{"formula": "intermetallic HfTaNb", "sg": "P4/nmm", "xc": "DFT-PBEsol", "mean atomic volume [Å³ per atom]": 18.8}
{"formula": "NaSbS2", "sg": "Pm", "xc": "DFT-PBEsol", "mean atomic volume [Å³ per atom]": 23.0, "experiment": "NaSbS2 (P-1): volume = 23.95 Å³/atom (diffraction)"}
{"formula": "CsTa3Mo6Si18N36", "sg": "P-6m2", "xc": "DFT-r2SCAN", "mean atomic volume [Å³ per atom]": 13.4}
{"formula": "AgSc2O2(PO4)", "sg": "P-1", "xc": "r2SCAN+rVV10", "mean atomic volume [Å³ per atom]": 12.0}
{"formula": "francium potassium ytterbium iodide Fr2KYbI6", "sg": "Fm-3m", "xc": "r2SCAN+rVV10", "mean atomic volume [Å³ per atom]": 48.5}
{"formula": "nickel germanide NiGe", "sg": "P4/nmm", "xc": "DFT-r2SCAN", "mean atomic volume [Å³ per atom]": 13.0, "experiment": "NiGe (Pnma): volume = 13.40 Å³/atom (diffraction)"}
{"formula": "intermetallic TaW7", "sg": "C2/m", "case": "-0.8% uniaxial strain along [100]", "xc": "DFT-PBEsol", "mean atomic volume [Å³ per atom]": 15.8}
{"formula": "yttrium scandium aluminum nitride Y3Sc3Al2N8", "sg": "R3m", "xc": "DFT-r2SCAN", "mean atomic volume [Å³ per atom]": 11.8}